1. Hf1 Ni2 Si2 [I4/mmm], at 5 GPa: r²SCAN DOS near E_F (about ±0.2 eV) 0.492 states/eV per atom
2. B2 Co1 O4 [C2/c], at 300 K: r2SCAN+U phonon frequency at 50% of cumulative κ_lat (grain size 100 nm) 168 cm⁻¹, phonon frequency at 90% of cumulative κ_lat (grain size 100 nm) 610 cm⁻¹
3. Ba2InO3Br [P4/nmm], +1% biaxial strain in the (001) plane: r²SCAN static dielectric constant 22.8
4. orthorhombic PbZrO3, conduction-band electrons: HSE06 with spin–orbit coupling (S²σ/τ)_max at room temperature subject to abs(S) ≥ 100 μV/K 2.8 ×10¹⁰ W/(m K² s), (S²σ/τ)_max at T = 600 K subject to abs(S) ≥ 100 μV/K 13 ×10¹⁰ W/(m K² s)
5. C1 Cr2 Ge2 La1 [P4/mmm]: GGA-PBEsol DOS near E_F (about ±0.4 eV) 0.716 states/eV per atom, degree of spin polarisation around E_F 3.02 %, maximum spin magnetic moment on a single atom 0.537 μB
6. Fm-3m Li2S(111) on Fm-3m CaS(100): r2SCAN+rVV10 with HSE06 band edges valence band offset of Li2S with respect to CaS 0.0166 eV, conduction band offset of Li2S with respect to CaS 0.946 eV
7. L12 ScAl3 [Pm-3m]: revPBE shear modulus (isotropic average) 67.2 GPa, polycrystalline Young's modulus E 159 GPa, aggregate Poisson's ratio 0.183, elastic tensor component C11 173 GPa, elastic tensor component C12 38.9 GPa, elastic tensor component C13 38.9 GPa [experimental value: shear modulus 68 GPa, Young's modulus 164.2 GPa (polycrystal, ultrasonic pulse echo), Poisson's ratio 0.201]
8. CuSn2As3 [Cc], at 600 K: r2SCAN+rVV10 phonon frequency at 50% of cumulative κ_lat (grain size 100 nm) 48 cm⁻¹, phonon frequency at 90% of cumulative κ_lat (grain size 100 nm) 102 cm⁻¹
9. Al1 Zn2 [Fm-3m]: MS2 DOS near E_F (about ±0.2 eV) 0.322 states/eV per atom, average Fermi velocity 12.58 10⁵ m/s
10. ZnGa4As4S [R3m], (11-23) surface: r²SCAN (remark: may be polar) surface formation energy 0.84 J/m2
11. As1 F3 Ga1 H2 O4 Rb1 [C2/c]: r²SCAN number of 1s electrons per hydrogen atom in filled states 0.3, occupied H 1s band center relative to the valence band maximum -6.16 eV, number of 4s electrons per arsenic atom in filled states 0.6, occupied As 4s band center relative to the valence band maximum -8.48 eV, number of 4p electrons per arsenic atom in filled states 1.2, occupied As 4p band center relative to the valence band maximum -4.36 eV
12. cubic InAs(100) covered by orthorhombic WP2(010): r2SCAN+rVV10 closest atomic contact across the interface 2.26 Å, interface dipole Δ 0.03 eV
13. CaHf3C2N2 [P63/mmc]: HSE theoretical E_gap 0.00 eV
14. GaAsO4 [I41md], at 600 K: r²SCAN median free path of the heat carriers 13 nm, v_median of heat-carrying phonons 4.1 km s⁻¹, median phonon scattering time for heat-carrying modes 2.8 ps
15. As1 Au1 Fr2 [Cmcm]: r2SCAN+rVV10 theoretical E_gap 0.93 eV
16. Al2 O11 Sn4 [P-1]: HSE06+D3(BJ) min. optical phonon freq. at Γ (imag. as negative) 76.43 cm⁻¹
17. Cu5 Na2 O14 Si4 [P-1], temperature: 300, mass of: Na, mass: 133.0: Boltzmann equation in r2SCAN+U, with Na's mass set to 133 (remark: without scattering by spins) b-axis κ_L at room temperature (r2SCAN+U, phonon BTE, one element's mass altered) 2.48 W m-1 K-1, c-axis lattice thermal conductivity at room temperature from the Boltzmann transport equation in r2SCAN+U with the atomic mass of one element modified 3.13 W m-1 K-1
18. Cu3 Ga2 Sc1 [P63/mmc], Mn_Sc center, 1 in 6: r2SCAN+rVV10 DOS near E_F (about ±0.4 eV) 0.354 states/eV per atom, degree of spin polarisation around E_F -0.47 %, net μ_spin per cell 4.018 μB, maximum spin magnetic moment on a single atom 4.161 μB
19. Ga1 La2 Pd3 Zn4 [P-4m2]: r²SCAN CIELAB lightness L* 82, CIELAB a* (+ red, − green) 0.00, CIE b* 6, chroma (C*_ab) 6
20. MgAgCl3 [P21/m], (110) surface, 13.1 Å film: BEEF-vdW surface ionization potential (IP) 7.03 eV
21. La2 Pd6 Zn1(10-11) [P-3m1], 7.6 Å film: BEEF-vdW WF 3.15 eV
22. SnF4 [I41/a]: HSE theoretical E_gap 5.74 eV
23. Ge2 O8 Pa1 Sc1 [I-4m2]: r2SCAN shifted to the HSE06 gap with spin–orbit coupling ordinary index n_o at 589 nm (E ⊥ c) 1.97, refractive index along the c axis at 589 nm 2.04
24. Ge1 In2 La3(10-10) [P-3m1], 9.3 Å film: vdW-DF3-opt1 WF 3.27 eV